CoSe2 (Pbca) was studied in derived from a Pourbaix diagram (r²SCAN, with tabulated energies of ions and oxides), where its largest thermodynamic driving force for aqueous decomposition at pH 0 over the −0.2 to 0.2 V potential window, normalized per Co atom equals 0.71 eV.